compound  space group  theory  vibrational entropy (50 K) [J/(mol K)]  vibrational entropy (100 K) [J/(mol K)]  vibrational entropy (200 K) [J/(mol K)]  vibrational entropy (298 K) [J/(mol K)]  vibrational entropy (600 K) [J/(mol K)]  vibrational entropy (1000 K) [J/(mol K)]  observed
Ca2BaF6  #12  DFT-r2SCAN  29.7  85.5  187.2  262.8  410.4  522.9  -
RbAlSe2  Fddd  r2SCAN+rVV10  33.6  72.8  126.4  162.0  229.2  279.2  -
CuAl3P2Se2  P-4m2  DFT-r2SCAN  20.0  64.8  148.8  213.6  343.2  442.4  -
stannite SnCdAg2S4  -  r2SCAN+rVV10  68.0  136.8  239.2  310.4  444.8  544.8  SnCdAg2S4 (phase not stated): standard entropy 294.4 J/(mol K) (298 K)
iron(II) dithionate (FeS2O6)  #2  r2SCAN+U  15.3  50.4  117.0  171.0  292.5  396.0  -
sodium iron phosphate (NaFePO4)  #62  r2SCAN+U  7.7  33.6  87.5  132.3  230.3  312.9  -
magnesium sulfide (MgS)  #160  DFT-r2SCAN  3.8  13.4  34.2  50.4  82.8  107.8  MgS (cubic, Fm-3m): standard entropy 50.3 J/(mol K) (298 K)
AlCuTeSe  #9  DFT-r2SCAN  19.6  53.2  105.6  141.6  208.4  258.8  -
BSeF  #160  r2SCAN+rVV10  7.5  21.3  46.8  66.9  110.4  146.1  -
Ni2Rb2TeO6  #12  r2SCAN+U  23  69  165  244  414  548  -
LiFrPo  #129  r2SCAN+rVV10  40.5  75.3  119.4  147.3  198.6  236.4  -
ScErS3  #62  DFT-r2SCAN  16.0  47.5  106.5  150.0  232.5  295.5  -
rock-salt potassium hydride (KH)  -  DFT-r2SCAN  6.8  19.0  36.6  50.2  79.6  103.8  -
Ag2HgSiSeS3  Cm  DFT-r2SCAN  73.6  142.4  243.2  312.8  444.8  545.6  -
NaO3  Imm2  DFT-r2SCAN  10.0  33.2  73.6  102.8  162.0  210.0  -
delafossite CuInO2  R-3m  DFT-r2SCAN  10.0  30.0  66.4  95.6  157.2  206.4  -
CsPO2S  #2  r2SCAN+rVV10  27.5  59.0  105.0  139.5  212.0  271.5  -
indium monosulfide (InS)  #194  r2SCAN+rVV10  10.6  26.2  51.2  68.8  102.2  127.4  InS (Pnnm): standard entropy 16.5 cal/(mol K) (298 K)
ScFeF6  #148  r2SCAN+U  12.8  50.4  126.4  188.0  313.6  412.8  -
GeSi2As4  #121  DFT-r2SCAN  21.7  67.9  149.8  209.3  324.8  412.3  -
CdC2H3PO3·H2O  Pmn21  r2SCAN+rVV10  21  60  133  191  330  458  -
In4HgP4S  #160  r2SCAN+rVV10  63  138  259  346  511  637  -
copper chromium disulfide (CuCrS2)  #160  DFT-r2SCAN  10.4  33.6  78.8  112.4  178.4  228.4  -
Sn4Pd  #68  DFT-r2SCAN  41.5  103.0  181.5  229.5  316.0  379.5  -
iron phosphate-II (FePO4)  -  r2SCAN+U  3.0  16.8  54.0  88.2  168.6  238.2  FePO4 (P3121): standard entropy 122.2 J/(mol K) (298.15 K, PPMS calorimetry)
VSrSeO6  #163  DFT-r2SCAN  11.7  42.3  107.1  165.6  297.9  405.9  -
AlInF6  #148  DFT-r2SCAN  11.2  43.2  112.0  169.6  292.0  389.6  -
DyCo(CN)6·4H2O  #63  r2SCAN+rVV10  36  117  281  419  723  985  -
VTi2O5  #15  r2SCAN+U  4.0  22.4  76.8  129.6  248.8  345.6  -
Ta3K3Si2O13  #189  DFT-r2SCAN  34  122  296  439  743  993  -
VSc3O6  #148  r2SCAN+U  4  26  96  163  313  434  -
MgZr3N  Pm-3m  DFT-r2SCAN  10.5  40.5  96.0  137.5  218.5  280.5  -